First-principles data

[r2SCAN with HSE06 band edges] Au3SbS3 (space group R3c), Au vacancy: PL FWHM (300 K, electron capture, initial charge 0) = 0.32 eV
[r²SCAN] intermetallic Fe3Ir (space group No. 166): CIE L* = 80, color coordinate a* = 2, CIELAB b* (+ yellow, − blue) = 4, chroma C* = 5
[r2SCAN+U] perovskite CoF3K (space group No. 221): atomic volume = 13.4 Å³ per atom [lab value: volume 13.49 Å³/atom (diffraction)]
[r²SCAN] 4H-Ge (space group P63/mmc), Br substituting for Ge (site 2 of 2), 1 in 32 (remark: doubtful: the cell, or its vacuum, may be too small for this result): lattice parameter a = 4.054 Å, length of lattice vector c = 13.29 Å, mean dopant-site bond length (CN = 4) = 3.067 Å, lattice volume change on a per-atom basis = 3.736 %
[r²SCAN] intermetallic Sr2PdZn3Ga4 (space group No. 115): bulk modulus B0 = 63 GPa
[PBEsol] half-Heusler NbRhSn, uniaxial [111] strain of -0.75%: calculated E_gap = 0.69 eV
[r²SCAN] PtRhO4 (space group I41md): θCW = 104 K
[PET-MAD-S 1.6 (machine-learned potential)] ordered CsSn0.5Ge0.5I3 (space group No. 160), +2% axial strain along [11-20] at fixed cross-section (remark: doubtful: the cells may differ in a second way, such as a distortion that only some of them made, so their differences needn't come from the stated change): ΔE vs. the undeformed cell = -1.486 meV per atom, axial stress under uniaxial loading (tensile positive) = 0.360 GPa
[SCAN] intermetallic Ti2RuZn (space group No. 123), uniaxial [001] strain of +2%: electronic density of states near the Fermi level (within about 0.2 eV) = 0.393 states/eV per atom, mean magnitude of the group velocity on the Fermi surface = 3.136 10⁵ m/s
[r²SCAN] GeHf4N2P (space group No. 187): atomic volume = 14.9 Å³ per atom
[DD-RSH-CAM] KTlO2 (space group R-3m), interstitial K: (1+/0) CTL above the VBM = 2.97 eV, (1+/0) CTL below the CBM = 0.03 eV
[HSE06+SOC] O4PSb (space group No. 11), conduction-band electrons: absolute Seebeck coefficient S(T = 900 K) at doping level N = 1e+18 cm⁻³ = -808 μV K⁻¹, absolute Seebeck coefficient S(T = 900 K) at doping level N = 1e+19 cm⁻³ = -610 μV K⁻¹, absolute Seebeck coefficient S(T = 900 K) at doping level N = 1e+20 cm⁻³ = -412 μV K⁻¹, absolute Seebeck coefficient S(T = 900 K) at doping level N = 1e+21 cm⁻³ = -216 μV K⁻¹
[r²SCAN] intermetallic ZrSn2 (space group No. 70), palladium dissolved at low concentration (remark: it replaces Sn; with a chemical potential of -0.11 eV for the replaced atom): impurity solution energy relative to its pure element = 0.37 eV
[OFR2] LaRh6SbSi3 (space group No. 187), V_Si[0] defect, supercell size: 33 atoms, reference: pure elements (remark: doubtful: it includes the strain energy of another functional's geometry): ΔEf = 3.40 eV
[AK13] HfO2 (space group P42/nmc), +0.8% uniaxial strain along [110] (remark: doubtful): harmonic average of the effective mass of holes over crystal directions = 1.770 m₀
[r²SCAN] Ti2Cr3Mn (space group R-3m): DOS at the Fermi level = 0.43 per eV per atom
[r2SCAN+rVV10] AcBrClF (space group No. 160): constant-volume specific heat capacity at 298 K = 0.260 J g⁻¹ K⁻¹
[r²SCAN] Ti2NbMo2 (space group R-3m), (10-17) surface: surface energy per unit area = 2.61 J m⁻²
[r²SCAN] titanium tungsten germanide (TiWGe) (space group No. 62): DOS at the Fermi level (SOC included) = 0.42 per eV per atom
[r2SCAN with HSE06 band edges] Sr2GeO4 (space group Fddd), Cl on O's site: zero-phonon transition energy for hole capture by the q = -1 defect = 3.88 eV, lattice reorganization energy λ (h⁺ capture, initial q = -1) = 1.29 eV, mean phonon energy Eph for capture of a hole by the -1 charge state = 56 meV, lower bound on the Huang–Rhys factor S for hole capture in charge state -1 = 23.0, classical barrier for nonradiative hole capture in charge state -1 = 1.30 eV, emission maximum assuming radiative hole capture by a center of charge -1 = 2.59 eV
[r2SCAN+SOC] cuspidine-type Ga2La4O9, conduction-band electrons: maximum S²σ/τ at 300 K = 2.9 ×10¹⁰ W/(m K² s), maximum S²σ/τ at 600 K = 8.4 ×10¹⁰ W/(m K² s), maximum S²σ/τ at 900 K = 13 ×10¹⁰ W/(m K² s)
[r²SCAN] Au3Cu (space group Pm-3m), -4.5% uniaxial strain along [111]: axial stress under uniaxial loading (tensile positive) = -5.175 GPa
[HSE06] ordered PbZnS1.5Te0.5 (space group No. 160), lattice fixed to that of Cd2Zn2S3Te: calculated direct gap Eg,dir = 1.286 eV
[r2SCAN+rVV10 with HSE06 band edges] Ima2 Ca2Al2O5(010) on R-3 MgTiO3(10-14): valence band offset Ev(film) − Ev(substrate) = 2.01 eV, conduction band offset Ec(film) − Ec(substrate) = 2.03 eV